First-principles data

crystal  space group  case  theory  remark  result  lab value
IrWO₄  I4₁md, No. 109  uniaxially strained by +0.8% along [100]  vdW-DF-cx  -  density of states within about 0.4 eV of the Fermi level 0.477 states/eV per atom  -
RuRh₃Al₄  P4/mmm, No. 123  -  LDA  -  density of states within about 0.2 eV of the Fermi level 0.226 states/eV per atom  -
Ca₂FeAlPO₃  P4/nmm, No. 129  -  r²SCAN  -  states at the Fermi level per eV per atom of its element (Ca 3d) 0.003; states at the Fermi level per eV per atom of its element (Fe 3d) 0.088; states at the Fermi level per eV per atom of its element (Al 3p) 0.00; states at the Fermi level per eV per atom of its element (P 3p) 0.007; states at the Fermi level per eV per atom of its element (O 2p) 0.00  -
K₃CeU₃Te₈  R3̄m, No. 166  -  HSE06  -  calculated gap of one spin 2.35 eV  -
silicon (Si)  -  complex formed by a chlorine interstitial and a substitutional selenium impurity  HSE06  -  binding energy (positive if they attract) (Se_Si(0) + Cl_i(+1) → Se_Si–Cl_i(+1)) 1.57 eV; binding energy (positive if they attract) (Se_Si(0) + Cl_i(0) → Se_Si–Cl_i(0)) 1.57 eV  -
C₈H₁₀N₄O₄  P1̄, No. 2  -  r2SCAN+rVV10  -  electrons per atom (filled shells, N 2p) 3.5; band centre from the valence band top (filled shells, N 2p) -4.32 eV  -
cubic InAs(110)/cubic Dy₂O₃(110) stack  -  -  r2SCAN+rVV10 with HSE06 band edges  4f levels left out  valence offset (film less substrate) 2.41 eV; conduction offset (film less substrate) -2.80 eV  -
AgInSnSe₄  I4̄, No. 82  -  r2SCAN+rVV10  -  lowest optical vibration at Γ 44 cm⁻¹; top vibration frequency 248.9 cm⁻¹  -
Cd₄BiTeSBr  I4̄m2, No. 119  -  PBEsol  -  volume 25.4 Å³ per atom  -
LaLu₃S₈  P1, No. 1  -  r2SCAN+rVV10  -  mean electron effective mass 0.45 electron masses  -
Pd₆CuAl₂  Fmmm, No. 69  -  r²SCAN  -  bulk modulus 172 GPa  -
Ca₂BiVO₆  Cmc2₁, No. 36  -  r²SCAN  -  rms displacement at 298 K (V, a) 0.089 Å; rms displacement at 298 K (V, b) 0.083 Å; rms displacement at 298 K (V, c) 0.072 Å; rms displacement at 298 K (O, a) 0.109 Å; rms displacement at 298 K (O, b) 0.112 Å; rms displacement at 298 K (O, c) 0.097 Å  -
orthorhombic germanium telluride  -  -  r2SCAN+rVV10  -  volume 26.9 Å³ per atom  GeTe (Fm-3m): volume = 27.16 Å³/atom (diffraction)
CuInGa₄O₈  F4̄3m, No. 216  -  LDA  -  density of states within about 0.4 eV of the Fermi level 0.504 states/eV per atom; largest spin moment on one atom 0.000 μB  -
ScHf2N3  P-3m1  -  r²SCAN  -  mean Bader charge (Sc) 1.78 e; mean Bader charge (Hf) 2.09 e; mean Bader charge (N) -1.99 e  -
NdGdH2Cl4  P-6m2  -  r2SCAN+rVV10 shifted to the HSE06 gap  -  refractive index at long wavelengths 1.91; electronic permittivity 3.64; refractive index at 589 nm 1.94; birefringence at long wavelengths 0.121; birefringence at 589 nm 0.133; Abbe number 38  -